V2B3 (Cmcm): theory against experiment

### Formation energy
| source | value | notes |
|---|---|---|
| r²SCAN | -0.848 eV/atom | calculated |
| SOGGA | -0.895 eV/atom | calculated |
| MACE-MPA-0 (machine-learned potential) | -0.8 eV/atom | calculated |
| RPA@r2SCAN | -0.776 eV/atom | calculated |
| GGA-PBEsol | -0.86 eV/atom | calculated |
| PET-MAD-S 1.6 (machine-learned potential) | -0.867 eV/atom | calculated |
| r2SCAN+rVV10 | -0.861 eV/atom | calculated |
| GGA-PBE | -0.806 eV/atom | calculated |
| HSE | -0.905 eV/atom | calculated |
| measured | -345.18 kJ/mol, or -0.71551 eV/atom | formation enthalpy, 298 K |

### Volume
| source | value | notes |
|---|---|---|
| r2SCAN+rVV10 | 8.196 Å³/atom | calculated |
| r²SCAN | 8.23 Å³/atom | calculated |
| HSE | 8.084 Å³/atom | calculated |
| GGA-PBE | 8.32 Å³/atom | calculated |
| SOGGA11 | 8.739 Å³/atom | calculated |
| r2SCAN+D3(BJ) | 8.109 Å³/atom | calculated |
| PET-OMat-S (machine-learned potential) | 8.35 Å³/atom | calculated |
| GGA-PBEsol | 8.13 Å³/atom | calculated |
| SOGGA | 8.101 Å³/atom | calculated |
| PET-MAD-S 1.6 (machine-learned potential) | 8.213 Å³/atom | calculated |
| MACE-MPA-0 (machine-learned potential) | 8.363 Å³/atom | calculated |
| measured | 8.41 Å³/atom | diffraction |

### Heat capacity at 300 K
| source | value | notes |
|---|---|---|
| r²SCAN | 80 J/(K mol V2B3) | calculated |
| measured | 83 J/(mol K) | heat capacity, 298 K |